First-principles data

[r2SCAN meta-GGA] scandium oxide (Sc2O3) (Pmma, orthorhombic): computed bandgap energy = 3.45 eV; vs expt.: Sc2O3 (Ia-3): band gap = 6.0 eV (approximate)
[HSE06 hybrid DFT] CoAl2TeO8 (Cmmm): computed bandgap energy = 1.82 eV
[r²SCAN+U] Ti3Al4O12 (R3m, rhombohedral), spin-unpolarized: computed bandgap energy = 2.48 eV
[N12] Cs2NaCdF6 (Fm-3m): computed bandgap energy = 0.00 eV
[r2SCAN meta-GGA] Mn3Mo3Si2 (R32, rhombohedral): computed bandgap energy = 0.00 eV
[HSE06 hybrid DFT] RbMgCl3 (Pm-3m), +1% biaxial strain in the (110) plane: computed bandgap energy = 5.56 eV
[DFT (PBEsol)] Sr2MgHg3 (Cm): computed bandgap energy = 0.00 eV
[N12] Hf2N2S (P-3m1, trigonal), uniaxially strained by +2.25% along [0001]: computed bandgap energy = 0.85 eV
[HSEsol] InZnRhSr (11-20) surface (R3m, rhombohedral), 4.4 Å thick: computed bandgap energy = 0.00 eV
[DFT (PBEsol)] Co4YNaO8 (F-43m, cubic), -1% isotropic strain within the (001) plane: computed bandgap energy = 0.85 eV
[HSE06 hybrid DFT] Nb3B2 (P4/mbm): computed bandgap energy = 0.00 eV; vs expt.: band gap = 0 eV (metallic, no gap)
[r2SCAN meta-GGA] cubic MnZrF6 (Fm-3m), -1% biaxial strain in the (001) plane: computed bandgap energy = 3.25 eV
[HSE06 hybrid DFT] zinc selenide (ZnSe) (R3m, rhombohedral): computed bandgap energy = 2.46 eV; vs expt.: ZnSe (cubic, F-43m): band gap = 2.67 eV (300 K)
[r²SCAN+U] Ca3Mg2FeC6O18 (P-1, triclinic): computed bandgap energy = 3.44 eV
[HSE06 hybrid DFT] ReBi3O8 (I213, cubic): computed bandgap energy = 3.86 eV
[WC] Hg4SSe3 (Pm): computed bandgap energy = 0.00 eV
[r2SCAN meta-GGA] Ga3AuCu12 (P4/mmm, tetragonal): computed bandgap energy = 0.00 eV
[HSE06 hybrid DFT] Li4Sr3Ge2N6 (C2/m): computed bandgap energy = 3.40 eV
[HSE06 hybrid DFT] ordered ZnS0.25Te0.75 (R3m, rhombohedral): computed bandgap energy = 1.45 eV
[r²SCAN+U] PuSrNa2F8 (I-4m2, tetragonal): computed bandgap energy = 2.49 eV
[HSE06 hybrid DFT] MgCa2BaSi2O8 (P-3, trigonal): computed bandgap energy = 6.94 eV
[r2SCAN meta-GGA] HoYO2Te (P21/m) (remark: 4f levels left out): computed bandgap energy = 2.25 eV
[HSE06 hybrid DFT] EuNbO4 (C2/c): computed bandgap energy = 3.32 eV; vs expt.: band gap = 4.73 eV (monoclinic fergusonite, powder, UV-vis diffuse reflectance)
[HSE06 hybrid DFT] TlNaS3 (Cm, monoclinic): computed bandgap energy = 1.93 eV